{"formula": "Nd2(XeF2)5(AsF6)6", "sg": "C2/m", "xc": "r²SCAN+rVV10", "remark": "4f levels left out", "bandgap pressure coefficient α_P [meV/GPa]": -105, "computed change in band gap per unit volumetric strain [eV]": 1.79, "computed a_V (lowest direct gap) [eV]": 1.77, "inverse volume compressibility [GPa]": 17.1}
{"formula": "CdBeS2", "sg": "Pna21, #33", "xc": "DFT-r2SCAN", "bandgap pressure coefficient α_P [meV/GPa]": 44.2, "computed change in band gap per unit volumetric strain [eV]": -3.37, "computed a_V (lowest direct gap) [eV]": -3.37, "inverse volume compressibility [GPa]": 76.3}
{"formula": "ScMo2O7F", "sg": "P2/c", "xc": "DFT-r2SCAN", "bandgap pressure coefficient α_P [meV/GPa]": -29.2, "computed change in band gap per unit volumetric strain [eV]": 3.28, "computed a_V (lowest direct gap) [eV]": -0.44, "inverse volume compressibility [GPa]": 112}
{"formula": "K4BaSi3O9", "sg": "Ama2, #40", "xc": "DFT-r2SCAN", "bandgap pressure coefficient α_P [meV/GPa]": 98.3, "computed change in band gap per unit volumetric strain [eV]": -5.88, "computed a_V (lowest direct gap) [eV]": -6.03, "inverse volume compressibility [GPa]": 59.8}
{"formula": "SrAg2SnSeS3", "sg": "P1, #1", "xc": "r²SCAN+rVV10", "bandgap pressure coefficient α_P [meV/GPa]": -37.1, "computed change in band gap per unit volumetric strain [eV]": 1.54, "computed a_V (lowest direct gap) [eV]": 1.26, "inverse volume compressibility [GPa]": 41.5}
{"formula": "Ba6Co25S27", "sg": "P-1, #2", "xc": "DFT-r2SCAN", "bandgap pressure coefficient α_P [meV/GPa]": -8.2, "computed change in band gap per unit volumetric strain [eV]": 0.41, "computed a_V (lowest direct gap) [eV]": -0.11, "volume dependence of the magnetic moment, ∂ln m/∂ln V": 1.00, "inverse volume compressibility [GPa]": 49.5}
{"formula": "AlIrF6", "sg": "R-3", "xc": "DFT-r2SCAN", "bandgap pressure coefficient α_P [meV/GPa]": 56.4, "computed change in band gap per unit volumetric strain [eV]": -2.86, "computed a_V (lowest direct gap) [eV]": -2.88, "inverse volume compressibility [GPa]": 50.7}
{"formula": "Al(SO4)F", "sg": "C2/c, #15", "xc": "DFT-r2SCAN", "bandgap pressure coefficient α_P [meV/GPa]": 90.1, "computed change in band gap per unit volumetric strain [eV]": -8.27, "computed a_V (lowest direct gap) [eV]": -8.27, "inverse volume compressibility [GPa]": 91.7}
{"formula": "BiRhO3", "sg": "Cmcm, #63", "xc": "DFT-r2SCAN", "bandgap pressure coefficient α_P [meV/GPa]": 2.8, "computed change in band gap per unit volumetric strain [eV]": -0.42, "computed a_V (lowest direct gap) [eV]": -1.89, "inverse volume compressibility [GPa]": 149}
{"formula": "Sr2TiSnO6", "sg": "C2/m, #12", "xc": "DFT-r2SCAN", "bandgap pressure coefficient α_P [meV/GPa]": 38.4, "computed change in band gap per unit volumetric strain [eV]": -6.69, "computed a_V (lowest direct gap) [eV]": -6.62, "inverse volume compressibility [GPa]": 174}
{"formula": "SrBeF4 (strontium tetrafluoroberyllate)", "sg": "P21/c, #14", "xc": "DFT-r2SCAN", "bandgap pressure coefficient α_P [meV/GPa]": 83.8, "computed change in band gap per unit volumetric strain [eV]": -4.69, "computed a_V (lowest direct gap) [eV]": -4.69, "inverse volume compressibility [GPa]": 56.0}
{"formula": "Al2Si2O5(OH)4", "sg": "P1, #1", "xc": "r²SCAN+rVV10", "bandgap pressure coefficient α_P [meV/GPa]": 38.9, "computed change in band gap per unit volumetric strain [eV]": -2.46, "computed a_V (lowest direct gap) [eV]": -3.17, "inverse volume compressibility [GPa]": 63.2, "observed": "bulk modulus = 47.9 GPa (kaolinite)"}
{"formula": "Ag3InGa2Se6", "sg": "I-4", "xc": "r²SCAN+rVV10", "bandgap pressure coefficient α_P [meV/GPa]": 38.8, "computed change in band gap per unit volumetric strain [eV]": -2.26, "computed a_V (lowest direct gap) [eV]": -2.26, "inverse volume compressibility [GPa]": 58.4}
{"formula": "CoSc2O4", "sg": "Fd-3m, #227", "xc": "r²SCAN+U", "bandgap pressure coefficient α_P [meV/GPa]": -8.5, "computed change in band gap per unit volumetric strain [eV]": 1.41, "computed a_V (lowest direct gap) [eV]": 1.38, "volume dependence of the magnetic moment, ∂ln m/∂ln V": 0.04, "inverse volume compressibility [GPa]": 165}
{"formula": "Cd7ZnTe8", "sg": "F-43m", "xc": "r²SCAN+rVV10", "bandgap pressure coefficient α_P [meV/GPa]": 71.8, "computed change in band gap per unit volumetric strain [eV]": -3.13, "inverse volume compressibility [GPa]": 43.6}
{"formula": "Ag2BiScSe4", "sg": "P2/m, #10", "xc": "DFT-r2SCAN", "bandgap pressure coefficient α_P [meV/GPa]": -53.9, "computed change in band gap per unit volumetric strain [eV]": 3.39, "inverse volume compressibility [GPa]": 62.8}
{"formula": "Mg2TiTa2N6", "sg": "C2/m, #12", "xc": "DFT-r2SCAN", "bandgap pressure coefficient α_P [meV/GPa]": -8.5, "computed change in band gap per unit volumetric strain [eV]": 1.51, "computed a_V (lowest direct gap) [eV]": 0.74, "inverse volume compressibility [GPa]": 178}
{"formula": "C26H18N4", "sg": "P-1, #2", "xc": "r²SCAN+rVV10", "bandgap pressure coefficient α_P [meV/GPa]": 28.9, "computed change in band gap per unit volumetric strain [eV]": -0.34, "computed a_V (lowest direct gap) [eV]": -0.42, "inverse volume compressibility [GPa]": 11.8}
{"formula": "RePO5", "sg": "C2/c, #15", "xc": "DFT-r2SCAN", "bandgap pressure coefficient α_P [meV/GPa]": 17.8, "computed change in band gap per unit volumetric strain [eV]": -1.17, "volume dependence of the magnetic moment, ∂ln m/∂ln V": -1.78, "inverse volume compressibility [GPa]": 65.5}
{"formula": "InGaAl2S6", "sg": "C2/c", "xc": "DFT-r2SCAN", "bandgap pressure coefficient α_P [meV/GPa]": -61.8, "computed change in band gap per unit volumetric strain [eV]": 1.41, "inverse volume compressibility [GPa]": 22.8}
{"formula": "alpha-silver gallate", "sg": "R-3m, #166", "xc": "DFT-r2SCAN", "bandgap pressure coefficient α_P [meV/GPa]": 17.9, "computed change in band gap per unit volumetric strain [eV]": -2.80, "computed a_V (lowest direct gap) [eV]": -4.41, "inverse volume compressibility [GPa]": 157, "observed": "bulk modulus = 169 GPa (3-layer polytype, powder, synchrotron XRD to 9.7 GPa)"}
{"formula": "Na4ReN3", "sg": "Cc", "xc": "DFT-r2SCAN", "bandgap pressure coefficient α_P [meV/GPa]": -9.1, "computed change in band gap per unit volumetric strain [eV]": 0.41, "computed a_V (lowest direct gap) [eV]": 0.01, "inverse volume compressibility [GPa]": 44.5}
{"formula": "ZnSiF6", "sg": "R-3", "xc": "DFT-r2SCAN", "bandgap pressure coefficient α_P [meV/GPa]": 30.8, "computed change in band gap per unit volumetric strain [eV]": -1.07, "computed a_V (lowest direct gap) [eV]": -2.05, "inverse volume compressibility [GPa]": 34.7}
{"formula": "Mn2ZrS4", "sg": "P4122, #91", "xc": "DFT-r2SCAN", "bandgap pressure coefficient α_P [meV/GPa]": -57.4, "computed change in band gap per unit volumetric strain [eV]": 4.02, "computed a_V (lowest direct gap) [eV]": 3.99, "volume dependence of the magnetic moment, ∂ln m/∂ln V": 0.25, "inverse volume compressibility [GPa]": 70.1}
{"formula": "C8H10Li4O13", "sg": "C2221, #20", "xc": "r²SCAN+rVV10", "bandgap pressure coefficient α_P [meV/GPa]": -106, "computed change in band gap per unit volumetric strain [eV]": 3.21, "inverse volume compressibility [GPa]": 30.3}
{"formula": "Nd2Cu2O5", "sg": "Pbam", "xc": "DFT-r2SCAN", "remark": "4f levels left out; 4f moments left out", "bandgap pressure coefficient α_P [meV/GPa]": -4.6, "computed change in band gap per unit volumetric strain [eV]": 0.65, "computed a_V (lowest direct gap) [eV]": 0.75, "volume dependence of the magnetic moment, ∂ln m/∂ln V": 0.38, "inverse volume compressibility [GPa]": 142}
{"formula": "C18H12F4I2N2", "sg": "P-1, #2", "xc": "r²SCAN+rVV10", "bandgap pressure coefficient α_P [meV/GPa]": -103, "computed change in band gap per unit volumetric strain [eV]": 1.13, "computed a_V (lowest direct gap) [eV]": 0.98, "inverse volume compressibility [GPa]": 11.0}
{"formula": "Zn2As2O7", "sg": "C2/c", "xc": "DFT-r2SCAN", "bandgap pressure coefficient α_P [meV/GPa]": 21.6, "computed change in band gap per unit volumetric strain [eV]": -1.20, "computed a_V (lowest direct gap) [eV]": -1.20, "inverse volume compressibility [GPa]": 55.3}
{"formula": "BaTiO3", "sg": "C2221", "xc": "DFT-r2SCAN", "bandgap pressure coefficient α_P [meV/GPa]": -33.8, "computed change in band gap per unit volumetric strain [eV]": 4.10, "computed a_V (lowest direct gap) [eV]": 4.10, "inverse volume compressibility [GPa]": 121, "observed": "BaTiO3 (tetragonal, P4mm): bulk modulus = 177 GPa (293 K, polycrystal average from single-crystal data)"}
{"formula": "ZnTeF6", "sg": "R-3", "xc": "DFT-r2SCAN", "bandgap pressure coefficient α_P [meV/GPa]": 131, "computed change in band gap per unit volumetric strain [eV]": -2.01, "computed a_V (lowest direct gap) [eV]": -0.84, "inverse volume compressibility [GPa]": 15.3}
{"formula": "HF (hydrogen fluoride)", "sg": "Cmcm, #63", "xc": "r²SCAN+rVV10", "bandgap pressure coefficient α_P [meV/GPa]": 106, "computed change in band gap per unit volumetric strain [eV]": -1.76, "computed a_V (lowest direct gap) [eV]": -1.76, "inverse volume compressibility [GPa]": 16.6}
{"formula": "Sm3Ga5O12 (SmGG)", "sg": "Ia-3d, #230", "xc": "DFT-r2SCAN", "remark": "4f levels left out", "bandgap pressure coefficient α_P [meV/GPa]": 35.7, "computed change in band gap per unit volumetric strain [eV]": -6.23, "computed a_V (lowest direct gap) [eV]": -6.23, "inverse volume compressibility [GPa]": 174, "observed": "bulk modulus = 169.27 GPa (garnet, cubic, 293 K, adiabatic, from single-crystal elastic constants, ultrasonic pulse)"}